DFT results

When a (111)-oriented surface of ThTi$_2$O$_6$ (C2/c, #15) (terminated by O over O and TiO$_2$, from the bulk band edges) is calculated with r²SCAN, the surface ionization energy is 7.25 eV.
We ran r²SCAN on SrZrO$_3$ (R-3c, #167) and found that its gap slope with pressure is 17.1 meV/GPa, its calculated gap slope with log volume is -2.73 eV, its calculated least direct gap slope with log volume is -1.30 eV and its hydrostatic bulk modulus is 160 GPa. In experiments on SrZrO3 (Pnma), the bulk modulus is 157 GPa (powder, quoted from McKnight et al. and Knight and Bull).
We ran r²SCAN with HSE06 band edges on an oxygen vacancy in ilmenite-type CaSnO$_3$ (optimal growth conditions for forming the defect) (remark: further charges may be stable) and found that its formation energy with Fermi level in mid gap is 1.17 eV.
We ran r²SCAN+rVV10 on a (010)-oriented surface of As$_2$O$_3$ (Cc, #9) and found that its surface energy is 0.12 J/m2.
We ran r²SCAN+rVV10 on K$_2$Ag$_2$ThS$_4$ (C2/m, #12) and found that its electron effective mass is 0.77 m_e.
When Cs$_3$Au$_2$Br (P4/mmm, #123) is calculated with r²SCAN, the lowest optical phonon at the zone centre (negative if imaginary) is 28.97 cm⁻¹.
We ran HSE06 on ordered Hg$_{0.5}$Zn$_{0.5}$O (R-3m, #166) and found that its calculated smallest direct gap is 2.477 eV.
We ran r²SCAN and r²SCAN+rVV10 on Ag$_3$NbSe$_4$ (P-43m, #215) (remark: signs depend on the cell's orientation) and found that its electrons' part of the Pockels coefficient (r41) is 0.52 pm/V.
We ran BEEF-vdW on ordered WS$_{1.5}$Te$_{0.25}$Se$_{0.25}$ (Pm, #6) and found that its volume is 20.8 Å³/atom.
When CaTiSiO5 (C2/c) is calculated with HSE06, the electronic permittivity is 3.81, the refractive index is 1.95, the birefringence is 0.182, the reflectance below the gap is 0.104 and the electronic polarisability is 10.6 Å³ per formula unit. When it is measured, the refractive index is 1.86 (titanite, at 589 nm, least principal value). When CaTiSiO5 (titanite (sphene), P21/c) is measured, the size of the birefringence is 0.13 (single crystal).
We ran r²SCAN+rVV10 on Ag (111)/YOF (0001) (remark: this method failed a lab check: a work of adhesion's change between two substrates) and found that its work of separation is 0.440 J/m², its work of adhesion (at most twice the metal's surface energy) is 0.439 J/m² and its contact angle is 130 degrees.
We ran PBEsol on BaNbP$_2$O$_8$ (C2/m, #12) (uniaxial strain ∥ [100]: +1.5%) and found that its lowest optical phonon at the zone centre (negative if imaginary) is 50.13 cm⁻¹.
When MnNiRhSn (I-4m2, #119) is calculated with r²SCAN, the resistivity times mean free path along worst axis is 14.8 ×10⁻¹⁶ Ω m² and the spin polarisation of current is 48 %.
When La$_3$Pd$_{12}$Sn (P4/mmm, #123) is calculated with r²SCAN, the permittivity at 633 nm (ε1) is 8.6 and the permittivity at 633 nm (ε2) is 20.
We ran r²SCANh on KNbO$_2$F$_2$ (Pbcm, #57) and found that its calculated least direct gap is 3.82 eV, its calculated band gap with spin-orbit coupling is 3.78 eV, its density is 3.61 g/cm³ and its energy above competing phases is 26 meV/atom.
We ran r²SCAN+rVV10 on Mn$_2$TaV$_3$Sb$_2$Te$_4$ (P-3m1, #164) and found that its largest atomic moment is 4.19 μB, its magnetisation is 0.25 T, its size of the spin polarisation at Fermi level is 49 % and its lead of parallel spins over the best other order is -91 meV per magnetic atom.